Simulation summary

* hexagonal Al2AgTi (P-6m2): PET-MAD-S 1.6 (machine-learned potential) cell volume per atom 16.3 Å^3/atom
* trigonal Pt2Co6H (P-3m1): r²SCAN cell volume per atom 10.9 Å^3/atom
* chalcopyrite CuInSe2 (I-42d): SevenNet-0 (machine-learned potential) cell volume per atom 25.4 Å^3/atom [measured: volume = 24.24 Å³/atom (diffraction)]
* chalcopyrite ZnSiAs2 (I-42d): PET-OMAD-S (machine-learned potential) cell volume per atom 21.4 Å^3/atom
* hexagonal PbIn5Ba5 (P-6m2): r²SCAN cell volume per atom 36.7 Å^3/atom
* LiNi2BeSi2 (P-3m1): r²SCAN cell volume per atom 10.4 Å^3/atom
* tetragonal Ba2SeO (P4/mmm): PBE cell volume per atom 30.4 Å^3/atom
* cubic AgY (Pm-3m): LAK cell volume per atom 25.5 Å^3/atom [measured: volume = 23.70 Å³/atom (diffraction)]
* rhombohedral ScMg2SbO6 (R3): r²SCAN cell volume per atom 11.0 Å^3/atom
* tetragonal Cu6Eu2P5 (I4/mmm): r²SCAN cell volume per atom 15.3 Å^3/atom [measured: volume = 15.72 Å³/atom (293 K, diffraction)]
* orthorhombic TaHfB4 (Pmmm): PBEsol cell volume per atom 9.4 Å^3/atom
* orthorhombic WO2Cl2 (Pmc21): r²SCAN+D4 cell volume per atom 23.7 Å^3/atom
* tetragonal HfNa2F6 (P42/mnm): r²SCAN cell volume per atom 14.5 Å^3/atom
* rhombohedral ScMgCuS3 (R3m): HSE06 cell volume per atom 18.3 Å^3/atom
* trigonal Ir7Ru2C (P-3m1): r²SCAN cell volume per atom 13.3 Å^3/atom
* trigonal Mo2CrRbO8 (P-3): r²SCAN+rVV10 cell volume per atom 15.8 Å^3/atom
* cubic Li3Sb, ε_[110] = -0.8%, uniaxial: PET-OMat-S+D3(BJ) (machine-learned potential) cell volume per atom 16.0 Å^3/atom [measured: unstrained Li3Sb (Fm-3m): volume = 17.64 Å³/atom (diffraction)]
* CdZn2P2 (P-3m1): r²SCAN+rVV10 cell volume per atom 17.9 Å^3/atom
* tetragonal Rh2NdGe2 (I4/mmm): PBE cell volume per atom 18.4 Å^3/atom [measured: volume = 17.87 Å³/atom (diffraction)]
* orthorhombic TcYGeSi (Cmcm): r²SCAN cell volume per atom 18.7 Å^3/atom
* rhombohedral SnCdBi2O6 (R3): r²SCAN cell volume per atom 14.6 Å^3/atom
* tetragonal Ru4TcNb4Y (P4/mmm): r²SCAN cell volume per atom 16.8 Å^3/atom
* orthorhombic CoBi2O5 (Cmc21): r²SCAN+U cell volume per atom 14.8 Å^3/atom
* 3R-ZrCl2: rev-vdW-DF2 cell volume per atom 21.3 Å^3/atom [measured: volume = 21.33 Å³/atom (diffraction)]